Computed values

PtS2 (platinum disulfide) in R-3m by r²SCAN+rVV10 (remark: without LO-TO splitting) => highest zone-center phonon 344 cm-1 [experiment: PtS2 (P-3m1): highest zone-centre phonon = 343 cm⁻¹ (film, Raman)]
Rh3Si2Sm in P6/mmm by r2SCAN (remark: has imaginary modes; without LO-TO splitting) => highest zone-center phonon 415 cm-1
ordered Hf0.75Ti0.25SnO3 in Pm by r²SCANh (remark: without LO-TO splitting) => highest zone-center phonon 780 cm-1
MoRuVW in F-43m by PBEsol (remark: without LO-TO splitting) => highest zone-center phonon 238 cm-1
Rb2ScSe4Y in P2/m, uniaxial strain ∥ [001]: +2.4%, transverse dimensions constant by r2SCAN (remark: without LO-TO splitting) => highest zone-center phonon 244 cm-1
AgO6RuSr2 in R3 by r2SCAN (remark: without LO-TO splitting) => highest zone-center phonon 598 cm-1
HfNaNbO6Pb in F-43m by SevenNet-l3i5+D3(BJ) (machine-learned potential) (remark: without LO-TO splitting) => highest zone-center phonon 877 cm-1
BaZnOS (barium zinc oxysulfide) in P63mc by r²SCAN+D3(BJ)-ATM (remark: without LO-TO splitting) => highest zone-center phonon 612 cm-1
Pb3SnO6 in R-3, at 1.5 GPa by PBEsol0 (remark: without LO-TO splitting) => highest zone-center phonon 734 cm-1
GaNbNi in F-43m by r2SCAN (remark: without LO-TO splitting) => highest zone-center phonon 272 cm-1
Ba2F7In in P21/c by r2SCAN (remark: without LO-TO splitting) => highest zone-center phonon 451 cm-1
Au2BaGa2 in I4/mmm by PET-OMAD-S (machine-learned potential) (remark: without LO-TO splitting) => highest zone-center phonon 163 cm-1
K2AgBi in Cmcm by r²SCAN+rVV10 (remark: without LO-TO splitting) => highest zone-center phonon 171 cm-1
YAlI4 in C2/m by LDA (remark: without LO-TO splitting) => highest zone-center phonon 208 cm-1
Ti5MnRh4 in P4/mmm by PBEsol (remark: without LO-TO splitting) => highest zone-center phonon 345 cm-1
MnAg2AuS4 in I-42m, +1% biaxial strain in the (001) plane by PBEsol (remark: without LO-TO splitting) => highest zone-center phonon 399 cm-1
AgIn2SbTe2 in Cmc21 by r²SCAN+rVV10 (remark: without LO-TO splitting) => highest zone-center phonon 189 cm-1
AuRuSnTi in I-4m2 by PET-OMAD-S (machine-learned potential) (remark: without LO-TO splitting) => highest zone-center phonon 241 cm-1
Hf2CuAs4 in P-4m2 by PBEsol (remark: without LO-TO splitting) => highest zone-center phonon 241 cm-1
AgCsMgTe2 in I-4m2, uniaxially strained by -1.5% along [100] by PBEsol (remark: without LO-TO splitting) => highest zone-center phonon 255 cm-1
B2 RuTi in Pm-3m, shear strain of +6.75% between the [001] and [110] directions by PBEsol (remark: without LO-TO splitting) => highest zone-center phonon 250 cm-1
CaMg3 in Pm-3m, in the unit cell of Mg3Y by WC (remark: without LO-TO splitting) => highest zone-center phonon 251 cm-1
SiP2O7 (silicon pyrophosphate) in P63/m by r2SCAN (remark: without LO-TO splitting) => highest zone-center phonon 1290 cm-1 [experiment: SiP2O7 (cubic, Pa-3): highest zone-centre phonon = 1234 cm⁻¹ (polycrystal, Ag mode, Raman spectroscopy)]
CaFO in C2/m by SevenNet-0 (machine-learned potential) (remark: without LO-TO splitting) => highest zone-center phonon 751 cm-1